{"compound": "Mg-Pd-Zn compound Mg₃Pd₃Zn₂", "space_group": "Immm", "method": "r2SCAN", "remark": "metallic, and in good metals electrons carry most of the heat", "ratio of bulk modulus to shear modulus": 2.34, "compressional wave velocity [km/s]": 4.76, "S-wave velocity VS [km/s]": 2.48, "Debye velocity [km/s]": 2.78, "T_Debye [K]": 333, "minimum phonon thermal conductivity [W/m·K]": 0.88}
{"compound": "europium fluoride EuF₂", "space_group": "Pnma", "method": "r2SCAN", "cell volume per atom [Å^3/atom]": 14.7, "expt.": "EuF2 (Fm-3m): volume 16.23 Å³/atom (diffraction)"}
{"compound": "ZnNi₂AsO₆", "space_group": "P1", "method": "r²SCAN+U and HSE06", "longitudinal piezoelectric e constant maximised over direction [C/m²]": 1.60, "maximum longitudinal piezoelectric coefficient d33* [pC/N]": 13.9, "largest shear piezoelectric strain coefficient [pC/N]": 26.7, "hydrostatic piezoelectric strain coefficient (magnitude) [pC/N]": 3.5, "effective g33 along the optimum direction [mV m/N]": 94.8, "highest thickness coupling coefficient k_t² [%]": 7.3}
{"compound": "rubidium palladium fluoride Rb₂PdF₆", "space_group": "Fm-3m", "system": "Rb interstitial", "method": "r²SCAN with HSE06 band edges", "remark": "further charges may be stable", "ZPL energy for hole capture by the 0 charge state [eV]": 2.48, "lattice relaxation energy for hole capture by the 0 charge state [eV]": 1.43, "average phonon energy ⟨ħω⟩ for hole trapping at a defect of charge 0 [meV]": 47, "Huang–Rhys factor (lower bound) for hole capture in the 0 charge state": 30.8, "classical NMP hole-capture barrier (initial charge state 0) [eV]": 0.19, "photoluminescence peak energy for radiative recombination of a valence-band hole with the defect in charge state 0 [eV]": 1.04}
{"compound": "junction between Zn₀.₈₇₅Mg₀.₁₂₅S₀.₉₃₇₅Te₀.₀₆₂₅ and AlP, pseudomorphic on ZnS(110)", "method": "HSE06 + spin-orbit coupling", "hole barrier from the first layer into the second layer [eV]": -0.398, "calculated Eg(first layer) [eV]": 2.95, "calculated Eg(second layer) [eV]": 2.02}
{"compound": "strontium zirconium tungsten oxide SrZrWO₆", "space_group": "P-31c", "method": "r2SCAN", "Vzz(Sr) [×10²¹ V/m²]": -1.23, "ηQ(Sr)": 0.00, "Sr NQCC (absolute value) [MHz]": 9.09, "maximum strontium nuclear quadrupole resonance (NQR) frequency [MHz]": 1.52, "Vzz(Zr) [×10²¹ V/m²]": 4.03, "ηQ(Zr)": 0.00}
{"compound": "rubidium potassium mercury bromide RbKHg₂Br₆", "space_group": "R3", "method": "r²SCAN + spin-orbit coupling", "valence-band spin splitting Δv [meV]": 14, "valence-band spin-splitting coefficient α [eV Å]": 0.32, "magnitude of the conduction-band spin splitting [meV]": 0.00, "spin-splitting parameter α of the conduction band [eV Å]": 0.08}
{"compound": "AuAsSe₄", "space_group": "P-1", "method": "r²SCAN+rVV10", "ratio of bulk modulus to shear modulus": 1.95, "compressional wave velocity [km/s]": 2.24, "S-wave velocity VS [km/s]": 1.24, "Debye velocity [km/s]": 1.38, "T_Debye [K]": 133, "minimum phonon thermal conductivity [W/m·K]": 0.28}
{"compound": "ErNi6Ge4", "space_group": "P-6m2", "method": "r2SCAN", "cell volume per atom [Å^3/atom]": 13.3}
{"compound": "Pd-Cu-Au-In compound PdCuAuIn", "space_group": "Pmmm", "method": "r2SCAN", "calculated electronic band gap Eg with SOC included [eV]": 0.00}
{"compound": "lanthanum oxide La₂O₃", "system": "migration of the As interstitial, hexagonal, q = +3", "method": "HSE06", "remark": "The lowest form's or the saddle's largest moves, in the smaller cell and then in HSE06, add up to over 0.8 Å, so HSE06's value is less sure; In earlier runs, with structures that HSE06 relaxed itself, its barrier was 1.93 eV, so r2SCAN's may not suit this or the later methods; this method missed its lab check", "ΔEm for migration in the (0 0 1) plane [eV]": 2.39}
{"compound": "Gd-Cu compound GdCu₅", "space_group": "F-43m", "method": "r2SCAN", "bulk modulus B [GPa]": 120}
{"compound": "K2LiZnF6", "space_group": "Fm-3m", "method": "r2SCAN", "Fermi-level density of states [per eV per atom]": 0.43}
{"compound": "osmium silicide Os₂Si₃", "space_group": "Pbcn", "method": "SCAN", "lattice parameter a [angstrom]": 11.120, "b-axis lattice constant [angstrom]": 8.909, "unit cell dimension c [angstrom]": 5.566, "expt.": "a = 11.094, b = 8.927, c = 5.551 Å (diffraction, on the paper's own axes)"}
{"compound": "Ba2NdSbO6", "space_group": "R-3", "system": "F on O's site", "method": "r²SCAN with HSE06 band edges", "remark": "4f levels left out", "(-/+) transition level above the valence band [eV]": 4.17, "(-/+) transition level below the conduction band [eV]": 1.55}
{"compound": "LiRh(CO₃)₂", "space_group": "R-3", "method": "r2SCAN", "convex hull distance ΔE_hull [meV atom⁻¹]": 0.0, "cohesive energy of the solid [eV/atom]": 5.42, "crystallographic density Dx [g/cm³]": 4.19}
{"compound": "Sr₂Sn₄Sb₃As", "space_group": "Cm", "method": "PBEsol", "lattice parameter a [angstrom]": 18.28, "b-axis lattice constant [angstrom]": 4.412, "unit cell dimension c [angstrom]": 7.615, "crystallographic density Dx [g/cm³]": 5.955, "mean NN distance [angstrom]": 2.941, "conventional-cell β [degrees]": 98.10}
{"compound": "Zr₂CoPdCu₂In₂", "space_group": "P-4m2", "method": "r²SCAN + spin-orbit coupling", "magnetic anisotropy energy density [MJ/m³]": 0.016, "anisotropy energy E_ani [meV per magnetic atom]": 0.013}
{"compound": "Au-Zn-Ga compound Au₃ZnGa₂", "space_group": "P4/mmm", "method": "r2SCAN", "crystallographic density Dx [g/cm³]": 13.11, "mean NN distance [angstrom]": 2.789, "lattice parameter a [angstrom]": 3.455, "unit cell dimension c [angstrom]": 8.445, "mean bond length between the Au site and its 8 nearest neighbours [angstrom]": 2.814}
{"compound": "Ba₂Nb₅O₉ (001) [P4/mmm]/CaSe (100) [Fm-3m]", "method": "r²SCAN+rVV10", "minimum interfacial distance [angstrom]": 2.64, "dipole potential step across the interface [eV]": -0.641}
{"compound": "copper palladium arsenide CuPdAs", "space_group": "F-43m", "method": "PET-OMat-S (machine-learned potential)", "longitudinal wave speed cL in a polycrystal [km/s]": 3.945, "polycrystalline shear wave velocity [km/s]": 1.459, "elastic-constant Debye temperature TD [K]": 193.4}
{"compound": "V₂Sb(PO₄)₃", "space_group": "C2/c", "method": "r²SCAN+U", "me* [m_e]": 8.50}
{"compound": "Ba3ScB9O18", "space_group": "P63/m", "method": "r2SCAN", "E_f [eV/atom]": -2.92}
{"compound": "sodium thallium neptunium chloride NaTlNpCl₆", "space_group": "P-31c", "method": "r²SCAN+U", "convex hull distance ΔE_hull [meV atom⁻¹]": 7, "crystallographic density Dx [g/cm³]": 3.82}